Q: What does r2SCAN meta-GGA give for Ba3NiC4 [C2/m]?
A: The mean atomic volume is 21 Å3/atom.

Q: What does SevenNet-0 (machine-learned potential) give for Ti5VC6 [C2/m]?
A: The mean atomic volume is 10 Å3/atom.

Task: estimate the HISS+SOC result for PdPtB2 [I-4m2] (at 4.5 GPa).
Answer: mean atomic volume 13 Å3/atom

Task: estimate the r2SCAN meta-GGA result for Zr6Ru7Ga16 [Fm-3m].
Answer: mean atomic volume 16 Å3/atom

Task: estimate the PET-OMAD-S+D3(BJ) (machine-learned potential) result for C12H14N4O6Zn [P-1] (at 0.5 GPa).
Answer: mean atomic volume 9 Å3/atom
Experiment gives C12H14N4O6Zn (P-1) at ambient pressure a volume of 10.34 Å³/atom (273 K, diffraction).

Task: estimate the HSE06+D3 result for LuScTe2BrCl [Pmm2] (-3% biaxial strain in the (001) plane).
Answer: mean atomic volume 30 Å3/atom

Task: estimate the r2SCAN-L result for Cd2PAt [I-42d].
Answer: mean atomic volume 34 Å3/atom

Q: What does r2SCAN meta-GGA give for Fe14CoGa [Cmmm]?
A: The mean atomic volume is 12 Å3/atom.